Compound & Symmetry & Case & experimental value & Theory & Remark & Result \\
\hline
Ti3C2 & P-3m1 & - & - & PBEsol & - & heat of formation -0.81 eV per atom \\
monoclinic V$_{2}$WO$_{8}$ & Cm, No. 8 & - & - & r2SCAN & - & heat of formation -2.39 eV per atom \\
monoclinic Zr$_{2}$Se$_{3}$S$_{3}$ & Pm, No. 6 & - & - & r2SCAN+rVV10 shifted to the HSE06 gap & - & theoretical blueshift of the absorption onset from the bandgap 0.50 eV; absorption threshold for vertical transitions at α = 10 μm⁻¹ 2.25 eV; direct-transition absorption coefficient α(589 nm) 8.3 per μm; η$_{max}$ of an ideal 0.5 μm thick solar cell (direct transitions only) 18.8 % \\
orthorhombic Nb$_{2}$Zn$_{3}$Al$_{3}$ & Pmmm, No. 47 & - & - & r2SCAN & - & 450 nm reflectance 46 %; 550 nm reflectance 47 %; 633 nm reflectance 46 %; 650 nm reflectance 45 % \\
cubic MgPdAgZn & F$\bar{4}$3m, No. 216 & - & - & r2SCAN & - & interband part of Im ε(ω) at a photon energy of 3 eV 4.4; interband part of Im ε(ω) at a photon energy of 5 eV 4.6 \\
orthorhombic HfCoAs & Pnma, No. 62 & - & - & r2SCAN+SOC & The undoped crystal's own electrons and holes change the coefficient by 10 μV/K or more up to 10²¹ per cm³ at 300 K, up to 10²¹ at 600 K and up to 10²¹ at 900 K, and the second set's often at heavier doping and lower temperature too. Those values, of which some even have their sign reversed, hang on the overlap, and on giving electrons and holes the same relaxation time. r2SCAN can close a real gap. HSE06 gives these bands no gap & σ$_{a}$/τ (undoped, 300 K) 9.0 ×10¹⁸ per Ω m s; σ$_{a}$/τ (undoped, 600 K) 11 ×10¹⁸ per Ω m s; σ$_{a}$/τ (undoped, 900 K) 14 ×10¹⁸ per Ω m s; ratio of b-axis electrical conductivity to relaxation time at room temperature without doping 17 ×10¹⁸ per Ω m s; ratio of b-axis electrical conductivity to relaxation time at 600 K without doping 27 ×10¹⁸ per Ω m s; ratio of b-axis electrical conductivity to relaxation time at 900 K without doping 37 ×10¹⁸ per Ω m s \\
HfZr2S3Se3 & R3 & sheet, 3 layers & - & PET-OMAD-S+D3(BJ) (machine-learned potential) & - & energy of cleavage 0.75 J m-2 \\
hexagonal Ce$_{2}$ReAl$_{3}$ & P6$_{3}$/mmc, No. 194 & - & - & r2SCAN & - & modulus of the Ce atomic spin moment with SO coupling 0.62 Bohr magnetons \\
orthorhombic Sc$_{3}$Mg$_{13}$ & Amm2, No. 38 & - & - & r2SCAN & - & Sc 3d orbital occupancy per atom 2.2; barycentre of the filled part of the Sc 3d band referenced to the Fermi energy -0.94 eV \\
KH & Fm-3m & at 300 K & - & r2SCAN & - & lattice contribution to the thermal conductivity 7.9 W/m·K; monoisotopic lattice thermal conductivity 8.2 W/m·K; lattice thermal conductivity κ$_{L}$ for 100 nm grains 5.4 W/m·K; lattice thermal diffusivity 5.8 mm²/s; isochoric volumetric heat capacity 1.37 MJ/(m³ K); heat-capacity-weighted anharmonic linewidth (% of frequency) 5.1 \\
Ti2SnB & P63/mmc & - & - & r2SCAN & - & heat of formation -0.56 eV per atom \\
tetragonal Ba$_{2}$IrO$_{4}$ & I4/mmm, No. 139 & under biaxial strain of -0.5% in the (110) plane & Ba2IrO4 (I4/mmm): band gap = 0.11 eV (film, 295 K, optical absorption edge) & HSE06 & - & theoretical band-gap energy 0.00 eV \\
Ga4B4As6BiSb & Pm & - & - & PET-OMAD-S (machine-learned potential) & - & heat of formation 0.10 eV per atom \\
cubic Bi$_{2}$MnS$_{4}$ & Fd$\bar{3}$m, No. 227 & - & - & r2SCAN+rVV10 & - & K$_{0}$ 64 GPa \\
Ca5PaN5 & C2/m & - & - & r2SCAN & - & effective mass of holes in the b direction 0.26 m_e \\
TlAg2PO4 & I222 & - & - & HSE06 & - & theoretical band-gap energy 2.79 eV \\